First-principles data

When rhombohedral Sb (R-3m) (at 0.5 GPa) is calculated with r2SCAN, the Drude plasma energy (mean over directions) is 2.510 eV, the Drude plasma energy (in the basal plane) is 2.873 eV, the Drude plasma energy (along c) is 1.549 eV, the resistivity times mean free path, ρλ (mean over directions) is 79.76 10⁻¹⁶ Ω m², the resistivity times mean free path, ρλ (in the basal plane) is 62.47 10⁻¹⁶ Ω m² and the resistivity times mean free path, ρλ (along c) is 178.6 10⁻¹⁶ Ω m². When Ag2Ga3 (P-3m1) is calculated with r2SCAN, the Drude plasma energy (mean over directions) is 7.936 eV, the Drude plasma energy (in the basal plane) is 7.740 eV, the Drude plasma energy (along c) is 8.315 eV, the resistivity times mean free path, ρλ (mean over directions) is 9.300 10⁻¹⁶ Ω m², the resistivity times mean free path, ρλ (in the basal plane) is 9.844 10⁻¹⁶ Ω m² and the resistivity times mean free path, ρλ (along c) is 8.375 10⁻¹⁶ Ω m². When B2 RhAl (Pm-3m) is calculated with PBEsol, the Drude plasma energy (mean over directions) is 4.925 eV and the resistivity times mean free path, ρλ (mean over directions) is 16.96 10⁻¹⁶ Ω m². Experiment gives LuNi2 (F-43m) a Debye temperature of 278 K (polycrystal, calorimetric, Cp/T against T² below 4 K). We ran PBEsol on C15 LuNi2 and found that its Drude plasma energy (mean over directions) is 3.252 eV, its resistivity times mean free path, ρλ (mean over directions) is 15.55 10⁻¹⁶ Ω m², its Poisson's ratio (Hill average) is 0.313, its longitudinal speed of sound in a polycrystal is 4.477 km/s, its transverse speed of sound in a polycrystal is 2.334 km/s and its elastic Debye temperature is 322.1 K. We ran PBEsol on CsCl-type SrCd (+3.38% shear strain between [001] and [110]) (remark: doubtful: the differences between the cells may be largely numerical noise or rounding) and found that its Drude plasma energy (mean over directions) is 4.869 eV and its resistivity times mean free path, ρλ (mean over directions) is 14.79 10⁻¹⁶ Ω m². We ran r2SCAN on CsCl-type MgRh and found that its Drude plasma energy (mean over directions) is 7.197 eV and its resistivity times mean free path, ρλ (mean over directions) is 7.720 10⁻¹⁶ Ω m². When Hf2TiSi3 (P-3m1) is calculated with r2SCAN, the Drude plasma energy (mean over directions) is 2.516 eV, the Drude plasma energy (in the basal plane) is 2.298 eV, the Drude plasma energy (along c) is 2.903 eV, the resistivity times mean free path, ρλ (mean over directions) is 38.74 10⁻¹⁶ Ω m², the resistivity times mean free path, ρλ (in the basal plane) is 44.15 10⁻¹⁶ Ω m² and the resistivity times mean free path, ρλ (along c) is 31.11 10⁻¹⁶ Ω m². When AgSn (P-3m1) (on the lattice of AgAl) is calculated with PBEsol, the Drude plasma energy (mean over directions) is 10.61 eV, the Drude plasma energy (in the basal plane) is 11.01 eV, the Drude plasma energy (along c) is 9.753 eV, the resistivity times mean free path, ρλ (mean over directions) is 6.264 10⁻¹⁶ Ω m², the resistivity times mean free path, ρλ (in the basal plane) is 5.854 10⁻¹⁶ Ω m² and the resistivity times mean free path, ρλ (along c) is 7.287 10⁻¹⁶ Ω m².